Table 5. First ionization energy of some elements
Element	IE (eV)
sodium	5.14
arsenic	9.79
cerium	5.54
mercury	10.44
Cf	6.28
zinc	9.39
selenium	9.75
zirconium	6.63
lanthanum	5.58
rhodium	7.46